Simulation summary

According to r²SCAN+rVV10, the cubic CaO (100)/matlockite-type PbBrF (001) interface has a work of separation of 0.27 J/m², a shortest distance across of 3.23 Å and an interface dipole of -0.23 eV.
According to DFT (r2SCAN), CsY(NH2)4 (#15) has a formation energy of -0.62 eV/atom.
At the r²SCAN+U level, La2CoO5 (Pnma) shows a plasma frequency of 1.14 eV, a rms Fermi velocity of 1.71 ×10⁵ m/s, a resistivity times mean free path of 90.3 ×10⁻¹⁶ Ω m², a lowest plasma frequency of 0.12 eV, a highest plasma frequency of 1.65 eV and a resistivity times mean free path along best axis of 58.4 ×10⁻¹⁶ Ω m².
At the r²SCAN+rVV10 level, Pt3RhTe8 (#12) shows an interband ε2 (0.5 eV) of 21, an interband ε2 (0.75 eV) of 33, an interband ε2 (1 eV) of 38, an interband ε2 (1.25 eV) of 32, an interband ε2 (1.5 eV) of 32 and an interband ε2 (2 eV) of 27.
According to DFT (r2SCAN), the ZnAl4O7 (100) surface (#15) (terminated by a half layer of ZnO over AlO2) has an outer atoms move out from slab middle (O) of -0.39 Å and an outer atoms move out from slab middle (Zn) of -0.80 Å.
At the hybrid DFT (HSE06) level, Ba3Zr2S7 (#65) shows a calculated least direct gap of 1.27 eV and a calculated band gap with spin-orbit coupling of 1.15 eV. When Ba3Zr2S7 (P42/mnm) is measured, the band gap is 1.28 eV (single crystal, 295 K, photoluminescence peak).
At the DFT (r2SCAN) level, CdHgTe2 (#6) shows a lattice constant a of 8.038 Å, a lattice constant b of 4.645 Å and a lattice constant c of 11.37 Å.
At the DFT-LDA level, Zr2Se (#164) shows a volume of 20.8 Å³/atom. Measurements on Zr2Se (Pnnm) find a volume of 19.98 Å³/atom (diffraction).
According to hybrid DFT (HSE06), MoZn7 (#225) has a density of states within about 0.2 eV of the Fermi level of 0.248 states/eV per atom.
At the DFT (r2SCAN) level, La2Pd3CuZn4 (#115) shows a states at the Fermi level of 0.54 per eV per atom.
At the DFT (r2SCAN) level, Mo4Fe3 (P6/mmm) shows a colour CIELAB (L*) of 84, a colour CIELAB (a*) of 0.00, a colour CIELAB (b*) of 2 and a colour CIELAB (C*) of 2.
According to DFT (r2SCAN), Ba8RhPtAg2 (P2/m) has a plasma frequency of 1.74 eV, a rms Fermi velocity of 3.39 ×10⁵ m/s, a resistivity times mean free path of 57.9 ×10⁻¹⁶ Ω m², a lowest plasma frequency of 1.62 eV, a highest plasma frequency of 1.86 eV and a resistivity times mean free path along best axis of 49.1 ×10⁻¹⁶ Ω m².
At the G0W0+BSE level, PtSeSO8 (Cm) shows an energy of the lowest bright exciton of 4.312 eV and a refractive index at 589 nm with excitons of 1.881.
At the r²SCAN+U level, YCrO3 (Pnma) (at 300 K) shows a lattice thermal conductivity within one 100 nm grain (a) of 5.6 W/(m K), a lattice thermal conductivity within one 100 nm grain (b) of 5.9 W/(m K) and a lattice thermal conductivity within one 100 nm grain (c) of 5.6 W/(m K).
According to r²SCAN+U+rVV10 shifted to the HSE06 gap, V3SeBr7 (#8) has a calculated onset above band gap of 0.06 eV, an onset of direct absorption at 10 per μm of 2.25 eV, a direct absorption at 589 nm of 2.4 per μm and an efficiency of an ideal solar cell 0.5 μm thick by direct absorption of 20.3 %.
At the r²SCAN+rVV10 level, AgGaSiSe4 (I-4) shows a bulk modulus of 40 GPa.